With r2SCAN, we obtain for LiTlTcF6 (space group P-31c) a 6s-projected electron count per Tl site in the occupied bands of 1.9, an occupied Tl 6s band center relative to the valence band maximum of -2.37 eV, a 6p-projected electron count per Tl site in the occupied bands of 0.3, an occupied Tl 6p band center relative to the valence band maximum of -4.42 eV, a 4d-projected electron count per Tc site in the occupied bands of 4.5 and an occupied Tc 4d band center relative to the valence band maximum of -3.28 eV.
Calculations on C12H22ClNO4 (space group P21) with r2SCAN+rVV10 yield a b-axis hole mass m<sub>h</sub>,b of 13 m₀, a hole effective mass m<sub>h</sub>* at 3° from [100] of 15 m₀ and a m* of holes at 3° from the normal to (001) of 48 m₀.
Calculations on NiAl4Ge (space group P4/mmm) with HSE06 yield a N(E) within ~0.2 eV of E<sub>F</sub> of 0.250 states/eV per atom.
With DD-r2SCANH with spin-orbit coupling, we obtain for Ge3N4 (space group I-43d) a DD-r2SCANH minimum direct gap minus fundamental gap of 0.03 eV.
With r2SCAN, we obtain for YSb (space group P-6m2) an average volume per atom of 30.9 Å3/atom. When YSb (Fm-3m) is measured, the volume is 29.28 Å³/atom (diffraction).
Calculations on Fe<sub>2</sub>BP<sub>3</sub>O<sub>12</sub> (space group P6<sub>3</sub>/m) with r2SCAN+D3 (remark: D3 may have made this false) yield a ΔH<sub>f</sub> of -2.25 eV atom⁻¹.
With PBEsol, we obtain for Zr<sub>4</sub>RhPdP<sub>2</sub> (space group Pm) a ΔH<sub>f</sub> of -1.08 eV atom⁻¹.
With r2SCAN, we obtain for V<sub>4</sub>Ru<sub>5</sub>Pd (space group P4/mmm) a relative change in magnetic moment per unit volumetric strain, (dM/M)/(dV/V) of 5.71 and a bulk modulus −V(∂P/∂V) of 243 GPa.